Values from experiment

Q: What unit cell volume has been measured for Hg (A10, R-3m, 3 atoms per cell, hexagonal axes)?
A: 69.22 Å³, or 23.07 Å³ per atom.

Task: give the experimental result for La4MnCu6S10 (P-1, Z = 1, diffraction).
Answer: unit cell volume 406.6 Å³, or 19.36 Å³ per atom

Task: give the experimental result for YPO4 (xenotime, I41/amd, Z = 4).
Answer: unit cell volume 286.7 Å³, or 11.95 Å³ per atom

Task: give the experimental result for HC2I (P212121, 48 atoms per cell, 161 K, diffraction).
Answer: unit cell volume 893.7 Å³, or 18.62 Å³ per atom

Q: What unit cell volume has been measured for Na2CuH6C2O9 (P21/c, 80 atoms per cell, 293 K, diffraction)?
A: 814 Å³, or 10.18 Å³ per atom.

Q: What unit cell volume has been measured for NbCu3Se4 (P-43m, 8 atoms per cell, X-ray diffraction)?
A: 179.2 Å³, or 22.40 Å³ per atom.

Q: What unit cell volume has been measured for LaRu4P12 (filled skutterudite, Im-3, 34 atoms per cell, Sn flux grown)?
A: 522.8 Å³, or 15.38 Å³ per atom.

Q: What unit cell volume has been measured for TiH2 (Fm-3m, 12 atoms per cell, powder, 295 K, X-ray diffraction)?
A: 88.3 Å³, or 7.36 Å³ per atom.

Task: give the experimental result for FeO (Fm-3m, 8 atoms per cell, diffraction).
Answer: unit cell volume 81.3 Å³, or 10.16 Å³ per atom

Task: give the experimental result for BaLiZr2F11 (I4/m, 60 atoms per cell, 293 K, diffraction).
Answer: unit cell volume 755.3 Å³, or 12.59 Å³ per atom

Task: give the experimental result for CsTaPS6 (P21/c, 72 atoms per cell, 293 K, diffraction).
Answer: unit cell volume 1903 Å³, or 26.44 Å³ per atom

Task: give the experimental result for BaO (NaCl type, Fm-3m, Z = 4).
Answer: unit cell volume 170 Å³, or 21.25 Å³ per atom

Task: give the experimental result for Li3Bi (Fm-3m, Z = 4, powder, X-ray diffraction).
Answer: unit cell volume 301.8 Å³, or 18.87 Å³ per atom

Q: What unit cell volume has been measured for Pb5(PO4)3Cl (pyromorphite, P63/m, Z = 2)?
A: 631 Å³, or 15.02 Å³ per atom.

Q: What unit cell volume has been measured for SrBr2 (P4/n, Z = 10, diffraction)?
A: 966.5 Å³, or 32.22 Å³ per atom.

Task: give the experimental result for MgIn2Se4 (R-3m, hexagonal axes, 21 atoms per cell).
Answer: unit cell volume 558.4 Å³, or 26.59 Å³ per atom

Q: What unit cell volume has been measured for V6PbO11 (P63/mmc, Z = 2, diffraction)?
A: 383.9 Å³, or 10.66 Å³ per atom.

Task: give the experimental result for CrF5 (Pbcm, 24 atoms per cell).
Answer: unit cell volume 325.5 Å³, or 13.56 Å³ per atom

Task: give the experimental result for Fe2Ca3(SiO4)3 (andradite (garnet, S1_4), Ia-3d, 160 atoms per cell).
Answer: unit cell volume 1741 Å³, or 10.88 Å³ per atom

Q: What unit cell volume has been measured for K2Se (fluorite, Fm-3m, 12 atoms per cell, X-ray diffraction)?
A: 453 Å³, or 37.75 Å³ per atom.

Q: What unit cell volume has been measured for ScSbNi (MgAgAs type (half-Heusler), F-43m, 12 atoms per cell)?
A: 223.1 Å³, or 18.59 Å³ per atom.

Q: What unit cell volume has been measured for TbCoC (P42/mmc, Z = 2, X-ray diffraction)?
A: 92.45 Å³, or 15.41 Å³ per atom.

Task: give the experimental result for MnPt (P4/mmm, 2 atoms per cell, diffraction).
Answer: unit cell volume 29.32 Å³, or 14.66 Å³ per atom

Task: give the experimental result for LiWCl6 (R3, hexagonal axes, Z = 12, 293 K, diffraction).
Answer: unit cell volume 2326 Å³, or 24.23 Å³ per atom

Q: What unit cell volume has been measured for SF6 (C2/m, Z = 6, diffraction)?
A: 531 Å³, or 12.64 Å³ per atom.

Q: What unit cell volume has been measured for MnRh2O4 (Fd-3m, Z = 8, powder, diffraction)?
A: 638.9 Å³, or 11.41 Å³ per atom.

Q: What unit cell volume has been measured for H4C5SN4 (Ibam, Z = 8, 298 K, diffraction)?
A: 1264 Å³, or 11.29 Å³ per atom.

Task: give the experimental result for CdSb (Pbca, Z = 8, quoted from Almin).
Answer: unit cell volume 455.3 Å³, or 28.46 Å³ per atom

Q: What unit cell volume has been measured for CuMn3As2 (Pnma, 24 atoms per cell, diffraction)?
A: 369.1 Å³, or 15.38 Å³ per atom.

Q: What unit cell volume has been measured for PuB4 (P4/mbm, 20 atoms per cell, diffraction)?
A: 202.3 Å³, or 10.12 Å³ per atom.

Q: What unit cell volume has been measured for Cu2O (cubic, Pn-3m, 6 atoms per cell)?
A: 74.09 Å³, or 12.35 Å³ per atom.

Q: What unit cell volume has been measured for Na4Zr2Si3O12 (R-3c, hexagonal axes, 126 atoms per cell, diffraction)?
A: 1583 Å³, or 12.56 Å³ per atom.